Computed values

HfZrSi2C4 [No. 156], +4.5% biaxial strain in the (0001) plane, other dimensions held by ωB97X → calculated smallest valence-to-conduction band gap at the same k-point 6.352 eV, median energy of optical excitations 10.28 eV
grossite CaAl4O7 by r²SCAN0 → average volume per atom 12 Å³/atom; vs measured: volume = 12.32 Å³/atom (diffraction)
Ge3Se4 [No. 12] by r2SCAN → reflectivity for light of wavelength 450 nm 45 %, reflectivity for light of wavelength 550 nm 43 %, reflectivity for light of wavelength 633 nm 40 %, reflectivity for light of wavelength 650 nm 39 %
K2SrCdSb2 [No. 26] by r²SCAN+rVV10 → modulus of rigidity (G) 16.3 GPa, elastic modulus 40.7 GPa, Poisson's ratio (μ) 0.25, density 4.36 g/cm³, bulk modulus 26.9 GPa, universal anisotropic index 0.22
cubic Co2MnGa(111)/hexagonal Ru(0001) by r²SCAN+rVV10 → interfacial work of separation 4.90 J m-2, minimum interfacial distance 2.44 Å, contact potential difference Φ(Co2MnGa) − Φ(Ru) -0.868 eV
C30H30HgN4 [No. 2] by r²SCAN+rVV10 shifted to the HSE06 gap → refractive index at 589 nm at 41° to the c axis 1.67, index of refraction at 589 nm along a principal axis tilted 26° from a 1.94, refractive index at 589 nm at 50° to the c axis 2.69
In2Ga2N3As [No. 156] by LDA → heat of formation -0.2 eV atom⁻¹
SrCu2S2 [No. 70] by r2SCAN → ⟨V_Bader⟩(Sr) 18.9 Å^3, ⟨V_Bader⟩(Cu) 13.5 Å^3, ⟨V_Bader⟩(S) 24.4 Å^3
Rh4Zn2InSn [No. 123] by r2SCAN → interband ε2 at 3 eV 12, interband ε2 at 5 eV 5.2
Ni3Ga7 [No. 229] by r2SCAN → total e–ph coupling constant 0.31, percentage of the electron-phonon coupling constant λ from the three lowest branches 15 %, Tc 0.00 K, superconducting Tc from anisotropic theory 0.00 K, phonon-enhanced Sommerfeld coefficient 6.2 mJ/(K² mol of formula units), N(EF) for both spins 0.20 per eV per atom
Ba2Si3 [No. 63] by r2SCAN → interband ε2 at 3 eV 14, interband ε2 at 5 eV 7.6
La5InTe8 [I-4] by r²SCAN + spin-orbit coupling → VB spin splitting 0.00 meV, valence-band spin-splitting coefficient α 0.17 eV Å, conduction-band spin splitting 0.00 meV
YTi2Pd9 [P4/mmm] by r2SCAN → modulus of rigidity (G) 81.4 GPa, elastic modulus 211 GPa, Poisson's ratio (μ) 0.30, density 10.2 g/cm³, bulk modulus 173 GPa, universal anisotropic index 0.27
ZnPdCl6 [No. 163] by r²SCAN+rVV10 → CBM effective mass 5.00 m0
Cu2GaGe [No. 59] by r2SCAN → magnetization M 0.0 Bohr magnetons per atom
InSnS2Br [No. 11] by r²SCAN+rVV10 → indium electric field gradient (Vzz) 12.1 ×10²¹ V/m², (Vxx − Vyy)/Vzz at the In site 0.86, In quadrupolar coupling constant CQ (absolute value) 226 MHz, highest pure quadrupole resonance frequency of indium 35.3 MHz, tin electric field gradient (Vzz) -14.2 ×10²¹ V/m², (Vxx − Vyy)/Vzz at the Sn site 0.16
LaInZnSn [No. 47] by PET-OMAD-S (machine-learned potential) → average volume per atom 24 Å³/atom
MgIrF6 [P312] by r²SCAN shifted to the HSE06 gap → refractive index n (λ → ∞) 1.65, clamped-ion dielectric permittivity ε(∞) 2.72, refractive index at 589 nm 1.70, long-wavelength birefringence 0.033, optical birefringence at 589 nm 0.015, optical absorption edge at 1 μm⁻¹ (direct transitions only) 2.18 eV
FePd2Cu [No. 123], +0.75% uniaxial strain along [001] by EAM (force field) → lowest zone-centre optic mode frequency (negative when imaginary) 99.37 cm^-1
LaAg2Au2 [No. 12] by r2SCAN → modulus of rigidity (G) 16.9 GPa, elastic modulus 47.4 GPa, Poisson's ratio (μ) 0.41, density 11.4 g/cm³, bulk modulus 82.6 GPa, universal anisotropic index 4.3
Y2InSn [No. 38] by r2SCAN → interband ε2 at 3 eV 12, interband ε2 at 5 eV 12
TaSb3O8 [No. 7] by r2SCAN → largest electro-optic tensor element rij 5.50 pm/V, maximum n³r 58.1 pm/V, max. EO figure of merit n³r/εr (εr parallel to the field) 1.67 pm/V
omega-Ta [P6/mmm] by PET-OMat-S (machine-learned potential) → lowest zone-centre optic mode frequency (negative when imaginary) -102.8 cm^-1
β-LiAl [No. 227] by r2SCAN → interband ε2 at 3 eV 29, interband ε2 at 5 eV 2.5
LuCo2Ge2 [No. 139], +1.5% uniaxial strain along [001] by HSE06 → N(E) within ~0.2 eV of EF 0.227 states/eV per atom, energy relative to the unstrained structure 2.128 meV per atom, applied uniaxial stress (σ > 0 for tension) 2.902 GPa
Mn2C [No. 194] by PBEsol → average volume per atom 9 Å³/atom
ordered Mg0.5Cd0.5Se [No. 26], holes by r²SCAN + spin-orbit coupling → largest ratio of power factor to scattering time at 300 K 7.2 ×10¹⁰ W/(m K² s), largest ratio of power factor to scattering time at 600 K 19 ×10¹⁰ W/(m K² s), largest ratio of power factor to scattering time at 900 K 35 ×10¹⁰ W/(m K² s)
MgNiO3 [No. 148] by r2SCAN → B0 190 GPa
Tl2ZnSnTe4 [I-42m], temperature: 300 by r²SCAN+rVV10 → κL along the highest-κ direction at 300 K (r2SCAN, BTE) 0.75 W m-1 K-1, r2SCAN-BTE orientationally averaged lattice thermal conductivity at 300 K in the isotopically pure limit 0.45 W m-1 K-1, 4ph scattering rate Γ_4ph normalised by the total rate for heat-carrying modes at 300 K (BTE with r2SCAN force constants) 29.5 %, phonon mean-free-path at a normalised accumulated thermal conductivity of 0.5 at 300 K (Peierls–Boltzmann equation, r²SCAN) 4.5 nm, r2SCAN phonon thermal conductivity in the a direction at 300 K from Boltzmann transport theory 0.30 W m-1 K-1, κL along b at 300 K (r2SCAN, phonon BTE) 0.30 W m-1 K-1
NdRe2Fe10 [No. 71] by r2SCAN → heat of formation 0.1 eV atom⁻¹
Cs2Rb2Sb2O5 [No. 8] by r²SCAN+rVV10 → electron effective mass for density of states calculations 3.4 m0, conduction-band effective DOS at 300 K 1.6e+20 per cm³, CB1–CB2 separation 0.09 eV, effective mass (holes) 3.9 m0, hole DOS effective mass 3.7 m0, Nv at 300 K 1.8e+20 per cm³
bixbyite Y2O3, vacancy-mediated gallium diffusion on the yttrium sublattice, q = -3 by RPA+ on r²SCAN's orbitals (remark: this method missed its lab check) → migration barrier in all three dimensions 2.41 eV